Simulation summary

* Sr2TaN3 (#15), hole trapped by its own lattice distortion: r2SCAN trapping energy 0.12 eV, level above valence band 0.53 eV, distortion energy 0.41 eV
* non-crystalline Se67Sb23Ge10: r2SCAN+rVV10 (remark: a learned potential made the glass; its conductivities tend to be high) Cahill-Pohl minimum thermal conductivity at 300 K 0.26 W/(m K), Cahill-Pohl minimum thermal conductivity at high temperature 0.26 W/(m K), longitudinal speed of sound 2.23 km/s, transverse speed of sound 1.20 km/s
* LaIr2Si (#141): r2SCAN colour CIELAB (L*) 78, colour CIELAB (a*) -1, colour CIELAB (b*) 2, colour CIELAB (C*) 3
* PbFCl-type NdSeF: r2SCAN rms displacement at 298 K (Nd, c) 0.081 Å, rms displacement at 298 K (Nd, perpendicular to c) 0.071 Å, rms displacement at 298 K (Se, c) 0.083 Å, rms displacement at 298 K (Se, perpendicular to c) 0.077 Å, rms displacement at 298 K (F, c) 0.089 Å, rms displacement at 298 K (F, perpendicular to c) 0.098 Å
* BiAsSe3 (P21/m): r2SCAN with spin–orbit coupling (remark: The undoped crystal's own electrons and holes change the coefficient by 10 μV/K or more up to 10¹⁹ per cm³ at 600 K and up to 10²⁰ at 900 K, and the second set's often at heavier doping and lower temperature too. Those values hang on the gap, and on giving electrons and holes the same relaxation time. r2SCAN usually makes a gap too narrow. HSE06 gives these bands a gap of 0.67 eV) undoped conductivity over relaxation time (best conducting, 300 K) 0.00089 ×10¹⁸ per Ω m s, undoped conductivity over relaxation time (best conducting, 600 K) 0.16 ×10¹⁸ per Ω m s, undoped conductivity over relaxation time (best conducting, 900 K) 1.1 ×10¹⁸ per Ω m s, undoped conductivity over relaxation time (second, 300 K) 0.00028 ×10¹⁸ per Ω m s, undoped conductivity over relaxation time (second, 600 K) 0.062 ×10¹⁸ per Ω m s, undoped conductivity over relaxation time (second, 900 K) 0.54 ×10¹⁸ per Ω m s
* Y2Cu2Al (Immm): r2SCAN nearest neighbours (Cu–Cu) 2.56 Å, nearest neighbours (Cu–Al) 2.57 Å, nearest neighbours (Y–Cu) 2.98 Å
* AlTeI (#62): r2SCAN volume 37.5 Å³ per atom
* CaYSiO3N (#62): PBEsol ΔSCF, scaled to measurement estimated energy of Ce³⁺'s lowest 4f-5d absorption 2.39 eV
* Ca2YMgS4 (#10): r2SCAN reflectance (450 nm) 10 %, reflectance (550 nm) 7 %, reflectance (633 nm) 4 %, reflectance (650 nm) 5 %
* La3SbN2 (Pmmn): r2SCAN field gradient Vzz (Sb) -4.75 ×10²¹ V/m², field gradient's asymmetry (Sb) 0.45, quadrupole coupling size (Sb) 62.3 MHz, highest NQR line (Sb) 18.0 MHz, field gradient Vzz (N) -0.91 ×10²¹ V/m², field gradient's asymmetry (N) 0.71
* crystalline AlNb on amorphous Al2O3 with 4.5 O/nm² between them: r2SCAN (remark: a learned potential made the glass; this method failed its lab check) effective work function 3.911 eV
* La4SiSbN (#63): r2SCAN+rVV10 states at the Fermi level 0.55 per eV per atom